{"formula": "PtGeSeS2", "sg": "C2/m", "xc": "r²SCAN and r²SCAN+rVV10", "highest LO frequency of the IR-active modes [cm-1]": 415}
{"formula": "Mg6PdCd2", "sg": "P-62m", "xc": "r2SCAN meta-GGA", "shortest Mg–Pd distance [angstrom]": 2.69, "shortest Mg–Cd distance [angstrom]": 3.00}
{"formula": "manganese monosulfide", "sg": "Cmc2_1", "case": "in the unit cell of MnSe", "observed": "unstrained MnS (Fm-3m): ordered moment 4.54 μB (powder, for Mn, 4.2 K, neutron diffraction)", "xc": "optB88-vdW+U+SOC", "maximum atom-resolved spin moment [μ_B]": 4.510, "max. abs. orbital moment on a single atom [μ_B]": 0.003}
{"formula": "Al3BC3", "sg": "P6_3cm", "case": "C_B, on the 4b lattice site, (x, y, z) = (1/3, 2/3, 0.26)", "xc": "r²SCAN with HSE06 band edges", "number of unpaired electrons (q = +1)": 0.00, "number of unpaired electrons (q = 0)": 1}
{"formula": "BaMg2Pt", "sg": "R3m", "xc": "HSE06 hybrid DFT", "remark": "doubtful: it includes the strain energy of another functional's geometry", "heat of formation [eV atom⁻¹]": -0.5}
{"formula": "Sc3NbRh4", "sg": "P4/mmm", "xc": "r2SCAN meta-GGA", "worst-axis resistivity scaling figure of merit ρ_0 × λ [×10⁻¹⁶ Ω m²]": 14.8}
{"formula": "(10-1) Mg2V4O9 surface", "sg": "C2/c", "case": "outermost layer half a plane of O, subsurface half a plane of O and O", "xc": "r2SCAN meta-GGA", "V magnetic moment (topmost sites, within atomic spheres) [μ_B]": 0.86}
{"formula": "Ba2PdBi2", "sg": "C2/m", "xc": "r²SCAN+rVV10", "palladium electric field gradient (V_zz) [×10²¹ V/m²]": 3.11, "EFG asymmetry parameter η at the Pd site": 0.05, "magnitude of the Pd quadrupole coupling constant [MHz]": 49.7, "highest Pd NQR frequency [MHz]": 14.9}
{"formula": "Cd2MgSeTe2", "sg": "P3m1", "xc": "r2SCAN meta-GGA", "remark": "doubtful", "κ_L along the c axis at 300 K [W/(m·K)]": 4.061}
{"formula": "RbHgRhCl6", "sg": "P312", "xc": "r²SCAN+rVV10", "energy offset between the first and second valence bands [eV]": 0.01}
{"formula": "Ca2Pt4Ge3P", "sg": "P-4m2", "xc": "r2SCAN meta-GGA", "3d-projected local density of states at the Fermi level per eV per calcium atom": 0.32, "5d-projected local density of states at the Fermi level per eV per platinum atom": 0.34, "4s-projected local density of states at the Fermi level per eV per germanium atom": 0.068, "4p-projected local density of states at the Fermi level per eV per germanium atom": 0.47, "3p-projected local density of states at the Fermi level per eV per phosphorus atom": 0.23}
{"formula": "CdHfCl6", "sg": "P-31c", "xc": "r²SCAN+rVV10", "Cd 4d PDOS per atom integrated over occupied states": 10, "VBM-referenced center of mass of the occupied Cd 4d partial DOS [eV]": -6.42, "Hf 5d PDOS per atom integrated over occupied states": 2.4, "Cl 3p PDOS per atom integrated over occupied states": 5.4, "VBM-referenced center of mass of the occupied Cl 3p partial DOS [eV]": -1.42}
{"formula": "C2Br2F4", "sg": "P2_1/c", "xc": "r²SCAN with spin–orbit coupling", "VB spin splitting [meV]": 0.00, "coefficient α of the SOC-induced valence-band spin splitting [eV Å]": 0.00, "SOC-induced conduction-band spin splitting [meV]": 0.00, "spin-splitting coefficient α for conduction electrons [eV Å]": 0.00}
{"formula": "Ru3Cu4Co", "sg": "Amm2", "xc": "r2SCAN meta-GGA", "average volume per atom [Å³/atom]": 12}
{"formula": "AgSn3Cl7", "sg": "P21", "xc": "r²SCAN+rVV10", "average volume per atom [Å³/atom]": 28}
{"formula": "neodymium antimonide (100)/indium niobate (010) Schottky contact", "xc": "r²SCAN+rVV10 with HSE06 band edges", "remark": "this method failed a lab check: a barrier's change between two metals on one substrate; 4f levels left out", "n-type SBH [eV]": 0.928, "p-type SBH [eV]": 3.94}